{"compound": "CoNi5PtRu", "space_group": "P4/mmm", "method": "SevenNet-0 (machine-learned potential)", "average volume per atom [Å³ per atom]": 11.9}
{"compound": "Mg4RuRhIrAu", "space_group": "P2/m", "method": "DFT (r2SCAN)", "average volume per atom [Å³ per atom]": 15.2}
{"compound": "Al5GaInSb7", "space_group": "R3m", "method": "DFT (r2SCAN)", "average volume per atom [Å³ per atom]": 30.2}
{"compound": "3R-MoSe2", "space_group": "R3m", "method": "DFT-LDA", "average volume per atom [Å³ per atom]": 19.3}
{"compound": "Hg3K3Rb3SeTe2", "space_group": "Imm2", "system": "under 2 GPa", "method": "r2SCAN+SOC", "average volume per atom [Å³ per atom]": 32.9}
{"compound": "RbNaAg2Te2", "space_group": "P-3m1", "method": "DFT (PBEsol)", "average volume per atom [Å³ per atom]": 28.7}
{"compound": "YGa", "space_group": "Cmcm", "method": "DFT (r2SCAN)", "average volume per atom [Å³ per atom]": 23.9, "observed": "volume = 23.79 Å³/atom (diffraction)"}
{"compound": "C12H18Br6", "space_group": "P-1", "method": "r2SCAN+rVV10", "average volume per atom [Å³ per atom]": 11.8}
{"compound": "Au3Cu3Pt2", "space_group": "P2/m", "system": "ordering with P2/m symmetry, 53% of pairs unlike", "method": "EAM (force field)", "average volume per atom [Å³ per atom]": 14.5}
{"compound": "NbSe", "space_group": "P63/mmc", "method": "DFT (PBEsol)", "average volume per atom [Å³ per atom]": 17.3}
{"compound": "LiU3O8", "space_group": "Amm2", "method": "r2SCAN+U", "average volume per atom [Å³ per atom]": 14.3}
{"compound": "Sn2Te3", "space_group": "P1", "method": "PET-OMat-S (machine-learned potential)", "average volume per atom [Å³ per atom]": 34.2}
{"compound": "CoFe3O10V2", "space_group": "P1", "method": "r2SCAN+U", "average volume per atom [Å³ per atom]": 10.3}
{"compound": "MoTiV2", "space_group": "Immm", "method": "PET-OMat-S (machine-learned potential)", "average volume per atom [Å³ per atom]": 14.9}
{"compound": "Zr4GeSn3", "space_group": "P-43m", "method": "DFT (PBEsol)", "average volume per atom [Å³ per atom]": 32.4}
{"compound": "BeSe2Zn", "space_group": "I-42d", "method": "DFT (PBEsol)", "average volume per atom [Å³ per atom]": 19.5}
{"compound": "CoPdSr", "space_group": "P2_1/m", "method": "DFT (r2SCAN)", "average volume per atom [Å³ per atom]": 22.3}
{"compound": "rhombohedral Sb2Te3", "space_group": "R-3m", "method": "HSE06+D3", "average volume per atom [Å³ per atom]": 32.1, "observed": "volume = 31.97 Å³/atom (302 K, diffraction)"}
{"compound": "Fe2Ga3Mn4", "space_group": "P-3m1", "method": "DFT (r2SCAN)", "average volume per atom [Å³ per atom]": 13.6}
{"compound": "Al2Mo5Rh", "space_group": "P-4m2", "method": "SevenNet-0 (machine-learned potential)", "average volume per atom [Å³ per atom]": 15.3}
{"compound": "Cu2Se3Si", "space_group": "Cmc2_1", "method": "vdW-DF3-opt2", "average volume per atom [Å³ per atom]": 20.8}
{"compound": "β-MnO2", "method": "r2SCAN+U", "average volume per atom [Å³ per atom]": 9.2, "observed": "volume = 9.26 Å³/atom (diffraction)"}
{"compound": "MoO3Sn", "space_group": "P2_1/c", "method": "r2SCAN+rVV10", "average volume per atom [Å³ per atom]": 14.0}
{"compound": "BaTl2Y", "space_group": "Fm-3m", "system": "spin-restricted", "method": "DFT (r2SCAN)", "average volume per atom [Å³ per atom]": 32.8}